{"formula": "WIn₂O₆", "sg": "P4₂/mnm", "xc": "r²SCAN", "electric field gradient Vzz at In [×10²¹ V/m²]": 4.00, "asymmetry parameter η of the In EFG tensor": 0.72, "abs(CQ) for In [MHz]": 74.7, "In NQR frequency ν_NQR (highest line) [MHz]": 11.9, "electric field gradient Vzz at W [×10²¹ V/m²]": 11.1, "asymmetry parameter η of the W EFG tensor": 0.37}
{"formula": "RhSrBaH₅", "sg": "Imm2", "xc": "SevenNet-l3i5 (machine-learned potential)", "enthalpy of formation [eV atom⁻¹]": -0.52}
{"formula": "RuLuGe", "sg": "Pnma", "xc": "r²SCAN", "G-modulus [GPa]": 51.9, "Young's modulus (Y) [GPa]": 139, "lateral contraction ratio ν": 0.34, "density [g/cm^3]": 10.8, "hydrostatic bulk modulus [GPa]": 142, "universal anisotropy index (5G_V/GR + KV/KR − 6)": 0.45}
{"formula": "SnCuNi₂", "sg": "P4/mmm", "measured": "SnCuNi2 (Fm-3m): volume = 13.05 Å³/atom (diffraction)", "xc": "MACE-MPA-0 (machine-learned potential)", "atomic volume [Å3/atom]": 13.3}
{"formula": "CrMgPbCl₆", "sg": "Cc", "xc": "r2SCAN+U+rVV10", "energy above hull (E_hull) [meV atom⁻¹]": 34, "density [g/cm^3]": 3.67, "heat of formation with spin-orbit effects included [eV atom⁻¹]": -1.561}
{"formula": "rubidium hexafluorohafnate (Rb₂HfF₆)", "sg": "P-3m1", "xc": "r²SCAN", "energy above hull (E_hull) [meV atom⁻¹]": 0.0, "cohesive energy (E_coh) [eV atom⁻¹]": 5.16, "density [g/cm^3]": 4.99, "heat of formation with spin-orbit effects included [eV atom⁻¹]": -3.699}
{"formula": "Sn₂Al₃PdMg₃", "sg": "P-62m", "xc": "r²SCAN", "mean Bader basin volume V_Bader of Mg [Å3]": 6.9, "mean Bader basin volume V_Bader of Pd [Å3]": 36.6, "mean Bader basin volume V_Bader of Al [Å3]": 12.6, "mean Bader basin volume V_Bader of Sn [Å3]": 42.2}
{"formula": "WMo₅Ge₆Si₆", "sg": "Amm2", "xc": "PET-OMAD-S (machine-learned potential)", "polycrystalline transverse sound velocity [km s⁻¹]": 4.162, "Debye temperature derived from elastic moduli [K]": 566.7}